Q: What does PET-OMat-S (machine-learned potential) give for Cr5Mn (Cmmm)?
A: The bulk modulus is 181 GPa.

Q: What does r²SCAN give for Hf6CuBi2 (P-62m)?
A: The small-sphere absorption in water over the 400–700 nm range is 14 μm²/μm³ and the small-sphere absorption in water over the 700–1350 nm range is 4.8 μm²/μm³.

Q: What does r²SCAN+rVV10 give for In-Ge-W-O glass (cation ratio In:Ge:W = 51:29:20) (remark: a learned potential made the glass)?
A: The k_min(300 K) in the Cahill-Pohl model is 0.80 W/m·K, the high-temperature k_min from the Cahill model is 0.87 W/m·K, the longitudinal elastic wave speed is 4.32 km s⁻¹ and the vT is 2.22 km s⁻¹.

Task: estimate the r²SCAN result for Mg2Ga5Al (Pbam).
Answer: mean atomic volume 18 Å^3/atom

Task: estimate the r²SCAN + spin-orbit coupling result for tetragonal Pd5GaP (P4/mmm) (remark: The undoped crystal's own electrons and holes change the coefficient by 10 μV/K or more up to 10²⁰ per cm³ at 300 K, up to 10²¹ at 600 K and up to 10²¹ at 900 K, and the second set's often at heavier doping and lower temperature too. Those values, of which some even have their sign reversed, hang on the overlap, and on giving electrons and holes the same relaxation time. r2SCAN can close a real gap).
Answer: relaxation-time-normalized electrical conductivity of the undoped crystal at 300 K 200 ×10¹⁸ per Ω m s, relaxation-time-normalized electrical conductivity of the undoped crystal at 600 K 200 ×10¹⁸ per Ω m s and relaxation-time-normalized electrical conductivity of the undoped crystal at 900 K 200 ×10¹⁸ per Ω m s

Q: What does r²SCAN give for half-Heusler HfIrSb?
A: The mean atomic volume is 21 Å^3/atom.

Q: What does GGA-PBEsol give for orthorhombic YAlO3 (Imma) (-3% [100] uniaxial strain)?
A: The mean atomic volume is 10 Å^3/atom.
Experimentally, unstrained YAlO3 (P63/mmc) has a volume of 12.34 Å³/atom (diffraction).

Task: estimate the r²SCAN+rVV10 result for Al-La-Hf-O glass (cation ratio Al:La:Hf = 46:36:18) (remark: a learned potential made the glass).
Answer: k_min(300 K) in the Cahill-Pohl model 0.92 W/m·K, high-temperature k_min from the Cahill model 1.0 W/m·K, longitudinal elastic wave speed 5.12 km s⁻¹ and vT 2.71 km s⁻¹

Q: What does r²SCAN+rVV10 give for hexagonal CaSn2P2 (P63/mmc)?
A: The n-type DOS effective mass is 1.1 m₀, the conduction-band effective DOS at 300 K is 3e+19 per cm³, the energy separation to the next conduction band is 0.14 eV, the valence-band hole effective mass is 0.32 m₀, the m*_DOS,h is 0.43 m₀ and the effective density of states in the valence band at 300 K is 7e+18 per cm³.

Task: estimate the r²SCAN result for YNiHf2N4 (Cmcm).
Answer: closest Ni–N contact distance 1.95 Å, closest Hf–N contact distance 2.15 Å and closest Y–N contact distance 2.33 Å

Q: What does r²SCAN give for tetragonal MgMnIr4Ga2 (P4/mmm)?
A: The bulk modulus is 223 GPa.

Q: What does r²SCAN+rVV10 give for rhombohedral NaDySe2 (R-3m)?
A: The n-type DOS effective mass is 1.3 m₀, the conduction-band effective DOS at 300 K is 3.7e+19 per cm³, the energy separation to the next conduction band is 2.45 eV, the valence-band hole effective mass is 0.75 m₀, the m*_DOS,h is 1.5 m₀ and the effective density of states in the valence band at 300 K is 4.5e+19 per cm³.

Task: estimate the r²SCAN result for tetragonal ordered Sn0.25Ge0.25Si0.5 (I-42d) (calculated at 600 K).
Answer: frequency at 50% cumulative lattice thermal conductivity 56 1/cm and frequency at 90% cumulative lattice thermal conductivity 113 1/cm

Q: What does r²SCAN+rVV10 and r²SCAN give for tetragonal Ba2GeSb4S10 (P42/mbc)?
A: The band center of the strongest IR absorption is 192 1/cm, the integrated molar absorption coefficient of the strongest IR band is 1609 km/mol, the total IR intensity is 7428 km/mol and the highest polar LO phonon frequency is 401 1/cm.

Q: What does r²SCAN give for trigonal PbPdTeO6 (P-31c)?
A: The number of 6s electrons per lead atom in filled states is 1.9, the band center ε_6s − E_VBM of occupied Pb states is -5.19 eV, the number of 6p electrons per lead atom in filled states is 0.8, the band center ε_6p − E_VBM of occupied Pb states is -3.66 eV, the number of 4d electrons per palladium atom in filled states is 7.9 and the band center ε_4d − E_VBM of occupied Pd states is -3.81 eV.

Q: What does r²SCAN + spin-orbit coupling give for GdAlO3 (Pm-3m)?
A: The local orbital moment on Gd for spin quantisation along the a axis is 0.013 μ_B.

Q: What does r²SCAN give for tetragonal La2Ni3PtGe4 (P-4m2)?
A: The resistivity–mean free path product along the worst axis is 22.4 ×10⁻¹⁶ Ω m² and the spin polarization of the current is 19 %.

Task: estimate the r²SCAN result for tetragonal Mg3Ag4 (I4/mmm).
Answer: formation energy per atom -0.2 eV/atom

Q: What does r²SCAN with HSE06 band edges give for Sb on the Te site (Sb_Te) in trigonal SrSnTeO6 (P312) (remark: further charges may be stable)?
A: The E_ZPL (electron capture, initial charge 0) is 2.84 eV, the reorganization energy for electron capture by the q = 0 defect is 1.25 eV, the mean energy of the phonons coupled to electron capture by a center of charge 0 is 50 meV, the lower limit on the Huang–Rhys factor for electron capture by a center of charge 0 is 24.7, the classical barrier height Eb for radiationless electron capture at defect charge 0 is 0.51 eV and the free-to-bound emission peak (radiative electron capture, initial q = 0) is 1.59 eV.

Task: estimate the r²SCAN result for orthorhombic CuScSe2 (Pnma).
Answer: avg. Bader charge (Cu) 0.40 e, avg. Bader charge (Sc) 1.78 e and avg. Bader charge (Se) -1.09 e

Task: estimate the r²SCAN with HSE06 band edges result for Al on the Si site (Al_Si) in orthorhombic Ba2Si (Pnma) (at the defect's most favorable μ limit).
Answer: defect formation energy at the valence band maximum (q = +1) 0.62 eV, defect formation energy at the valence band maximum (q = 0) 0.49 eV and defect formation energy at the valence band maximum (q = -1) 0.82 eV

Task: estimate the GGA-PBEsol result for tetragonal Mg2ZnO3 (P4/nmm).
Answer: calculated band gap Eg 2.2 eV

Task: estimate the r²SCAN+rVV10 shifted to the HSE06 gap result for Cs3SmP2S8 (P21/c) (remark: 4f levels left out).
Answer: photon energy at which the direct absorption coefficient reaches 1 μm⁻¹ 3.76 eV, calculated offset of the absorption onset above the band gap 0.54 eV, photon energy at which the direct absorption coefficient reaches 10 μm⁻¹ 4.54 eV, linear absorption coefficient (direct transitions, 589 nm) 0.00 per μm and theoretical maximum power conversion efficiency of a 0.5 μm thick solar cell from direct absorption 0.6 %

Task: estimate the r²SCAN result for tetragonal Rh4Zn3Sn (P4/mmm).
Answer: ε′(633 nm) 1.2 and dielectric loss factor ε″ at 633 nm wavelength 18

Q: What does r²SCAN give for rhombohedral ordered HgS0.2Se0.2Te0.6 (R3m) (+1% [0001] uniaxial strain) (remark: without LO-TO splitting)?
A: The highest phonon wavenumber at q = 0 (without LO–TO splitting) is 238 1/cm.

Task: estimate the r²SCAN result for monoclinic Ru3Pt2 (C2/m).
Answer: DOS at the Fermi level (SOC included) 1.06 per eV per atom and cohesive energy with SOC 5.69 eV/atom

Q: What does r²SCAN give for rhombohedral SrAu6Ge3 (R3)?
A: The D_calc is 11.5 g/cm³.

Q: What does r²SCAN give for rhombohedral Mg2InN (R-3m)?
A: The single-crystal elastic constant C11 is 174 GPa, the single-crystal elastic constant C12 is 52.4 GPa, the single-crystal elastic constant C13 is 16.4 GPa, the single-crystal elastic constant C33 is 111 GPa, the single-crystal elastic constant C44 is 15.0 GPa and the single-crystal elastic constant C14 is -1.1 GPa.

Q: What does r²SCAN give for tetragonal Hf2CoPt9 (P4/mmm)?
A: The mean atomic volume is 16 Å^3/atom.

Q: What does r²SCAN give for monoclinic Sc2Zr3Co2 (C2/m)?
A: The net spin moment is 0.0 μB per atom.

Task: estimate the HSE result for orthorhombic Ir3Co (Imm2) (↑↑↓).
Answer: calculated band gap Eg 0.0 eV

Task: estimate the r²SCAN+U result for Sr2FeF7 (P21/c).
Answer: energy above the convex hull 10 meV atom⁻¹ and D_calc 4.56 g/cm³